Computed values

When TaHfSi2 (R-3m) is calculated with DFT-PBEsol, the lattice constant a is 3.663 Å, the lattice constant c is 18.11 Å, the density is 9.841 g/cm³, the mean distance to the nearest neighbour is 2.580 Å and the shortest distance between two atoms is 2.561 Å. When Al2W4CN (P-3m1) is calculated with DFT-r2SCAN, the volume is 12.9 Å³/atom. We ran DFT-r2SCAN on Mg2BN2H (C2/m) and found that its density is 1.50 g/cm³ and its cohesive energy is 4.43 eV/atom. We ran r2SCAN+D4 on zirconium tetrachloride (ZrCl4) (I41/amd) and found that its volume is 22.7 Å³/atom. Experimentally, ZrCl4 (P2/c) has a volume of 27.82 Å³/atom (diffraction). We ran vdW-DF-cx on AuPt3Li4H4 (P4/mmm) and found that its net moment is 0.00 μB/atom. When Cs3In4Bi4 (I4/mmm) is calculated with r2SCAN+rVV10, from the Fermi surface, the mean plasma frequency is 3.55 eV. We ran r2SCAN+rVV10 on ZrSeS2 (Pm) and found that its volume is 21.8 Å³/atom. When RaPbF6 (R-3m) is calculated with DFT-r2SCAN, the density is 6.81 g/cm³, the energy above competing phases is 9 meV/atom and the cohesive energy is 4.13 eV/atom. We ran DFT-PBEsol on Al4PAs3 (R3m) and found that its hole mass (harmonic mean over directions) is 0.264 m_e, its shear modulus (Hill average) is 40.86 GPa, its Young's modulus (Hill average) is 103.9 GPa, its elastic constant C11 is 138.0 GPa and its elastic constant C12 is 48.66 GPa. We ran r2SCAN+rVV10, averaged at 300 K on TlCrSn2S6 (P-31m) and found that its mean hole mass is 0.92 mₑ. We ran DFT-PBEsol on Zn2SSe (P3m1) (at 0.5 GPa) and found that its static permittivity is 9.4. When AuBaSF (P4/nmm) is calculated with DFT-PBEsol, the volume is 20.0 Å³/atom. When VKSe2 (R-3m) is calculated with DFT-r2SCAN (remark: the magnetic order is undecided), the largest atomic moment is 1.89 μB, the magnetisation is 0.24 T and the lead of parallel spins over the best other order is 0.0 meV per magnetic atom. We ran DFT-HSE06 on calcium cyanamide (CaCN2) (R-3m) and found that its electronic permittivity is 3.08, its lowest optical vibration at Γ is 246 cm⁻¹ and its highest vibration at Γ, with the longitudinal shift is 2259 cm⁻¹. When Th3CTe (Cmcm) is calculated with DFT-r2SCAN, the width of the hyperbolic range of photon energy is 0.00 eV, the chroma C* is 9, the lightness L* is 75, the redness a* is 2, the yellowness b* is 9 and the least plasma energy over polarisations is 1.65 eV. When ZnPdZr4 (I422) is calculated with DFT-r2SCAN, the density is 7.41 g/cm³, the energy above competing phases is 25 meV/atom, the cohesive energy is 5.06 eV/atom and the states at Fermi level is 0.98 per eV per atom. We ran G0W0 with the Bethe-Salpeter equation (from r2SCAN) on two-layer pseudowollastonite (calcium metasilicate) (C2/c) and found that its calculated optical gap by G0W0 and the Bethe-Salpeter equation is 7.17 eV, its energy of the lowest direct exciton by G0W0 and the Bethe-Salpeter equation is 7.22 eV and its calculated binding energy of the exciton that the optical gap counts is 0.77 eV. When rubidium (Rb) (P63/mmc) is calculated with r2SCAN+rVV10, the calculated band gap is 0.00 eV. In the lab, Rb (phase not stated) shows a band gap of 0 eV (a metal, no gap). We ran DFT-PBE on PdRuZr2 (Fm-3m) and found that its net moment is 0.00 μB/atom. We ran DFT-PBEsol on tetragonal rutile tin dioxide (biaxially strained by +1.5% in the (001) plane) and found that its energy relative to the unstrained cell is 4.401 meV/atom and its mean in-plane stress, positive in tension is 4.088 GPa. We ran DFT (LDA) on AlGa3P4 (R3m) (at the lattice parameters of Ga3AlAs4) and found that its hole mass (harmonic mean over directions) is 0.175 m_e. When LuCsSe2 (P-6m2) is calculated with r2SCAN+rVV10, the energy of formation is -1.94 eV/atom. When SnCuLi2 (F-43m) is calculated with DFT-r2SCAN, the volume is 15.3 Å³/atom. As measured, SnCuLi2 (F-43m) has a volume of 15.49 Å³/atom (diffraction). We ran BEEF-vdW on Sc2LiGe (Fm-3m) and found that its volume is 18.4 Å³/atom. We ran DFT-r2SCAN on Lu2RbCl6 (Fm-3m) and found that its density is 3.88 g/cm³, its energy above competing phases is 137 meV/atom, its cohesive energy is 4.20 eV/atom and its states at Fermi level is 0.37 per eV per atom. When Be2TiN2 (P-3m1) is calculated with DFT-r2SCAN, the density is 4.09 g/cm³ and the states at Fermi level is 0.22 per eV per atom. When wurtzite GaAs (P63mc) is calculated with HSE06+D3, of the electrons alone, at long wavelengths, the birefringence is 0.064 and the refractive index is 3.183. In the lab, GaAs (zincblende, F-43m) shows a refractive index of 3.3 (300 K). We ran DFT-PBE on Cr2NaKF6 (Pc) and found that its density is 3.23 g/cm³ and its cohesive energy is 4.15 eV/atom. When PdRhEu (Imma) is calculated with DFT-r2SCAN, the density is 10.64 g/cm³, the energy above competing phases is 26 meV/atom, the cohesive energy is 4.51 eV/atom and the states at Fermi level is 1.24 per eV per atom. When Mn2KAsSe (I4mm) is calculated with DFT-r2SCAN, the net moment is 0.00 μB/atom. When CdLi (Fd-3m) (at the lattice parameters of LiAl) is calculated with DFT-PBE, the lowest optical phonon at the zone centre (negative if imaginary) is 151.4 cm⁻¹. When InTl3Cl4 (R-3m) is calculated with r2SCAN with spin-orbit coupling, the spin splitting at the valence edge in r2SCAN is 0.000 meV, the Rashba coefficient of the valence edge in r2SCAN is 0.00 eV Å, the spin splitting at the conduction edge in r2SCAN is 0.000 meV, the Rashba coefficient of the conduction edge in r2SCAN is 0.00 eV Å and the valley splitting of the valence edge in r2SCAN is 0.000 meV.